When an atomically thin sheet of Bi2Te2Se (strained +0.8% along both in-plane axes) is calculated with WC, the theoretical min. direct gap is 1.137 eV.
Experiment gives MoSe2 (2H, P63/mmc) a smallest direct gap of 1.69 eV (single crystal, 77 K, A exciton series limit, E perpendicular to c, exciton absorption series). When 3R-molybdenum diselenide [R3m, no. 160] is calculated with HSE06, the theoretical min. direct gap is 1.908 eV.
In experiments on PbS (rocksalt, Fm-3m), the smallest direct gap is 0.41 eV (300 K, direct). When lead sulfide [P63/mmc, no. 194] is calculated with HSE06@PBE, the theoretical min. direct gap is 1.892 eV.
When rock-salt magnesium sulfide (uniaxially strained by +2% along [001]) is calculated with GW (G0W0 from PBE), the theoretical min. direct gap is 5.068 eV.
When Cd3ZnS4 [Pm] (on the lattice of Cd3ZnSe4) is calculated with HSE06@PBE, the theoretical min. direct gap is 1.828 eV.
We ran PBEsol on KNbO3 [Amm2] (-2% uniaxial strain along [100]) and found that its theoretical min. direct gap is 3.272 eV.
As measured, unstrained ZnS (2H, P63mc) has a band gap of 3.91 eV (2 K, gap at Gamma). We ran HSE06@PBE on wurtzite ZnS [P63mc] (-1% uniaxial strain along [0001]) and found that its theoretical min. direct gap is 3.554 eV.
We ran PBE0@PBE on cesium peroxide [P63/mmc, no. 194] and found that its theoretical min. direct gap is 4.723 eV.
When an atomically thin sheet of BiSb3Te6 is calculated with AM05, the theoretical min. direct gap is 0.925 eV.
When an atomically thin sheet of ordered In0.5Ga0.5S is calculated with PBE+D3, the theoretical min. direct gap is 1.984 eV.
In experiments on SiO2 (P42/mnm), the optical gap is 8.75 eV (single crystal, 290 K, optical absorption threshold). When low quartz (silica) is calculated with HSE06@PBE, the theoretical min. direct gap is 7.970 eV.
When K6Si2O7 [P21/c, no. 14] is calculated with HSE03, the theoretical min. direct gap is 4.988 eV.
Experimentally, BeO (P63mc) has a band gap of 10.6 eV. When wurtzite BeO [P63mc] is calculated with HSEsol, the theoretical min. direct gap is 9.422 eV.
We ran PBE+rVV10L on a sheet of InGaSSe (two layers, parallel, Se over S) and found that its theoretical min. direct gap is 1.378 eV.
We ran GFN1-xTB (tight binding) on HfSi7C8 [P3m1] and found that its theoretical min. direct gap is 1.371 eV.
As measured, ZnTe (F-43m) has a band gap of 2.39 eV (2 K). When zinc telluride is calculated with r²SCAN, the theoretical min. direct gap is 1.790 eV.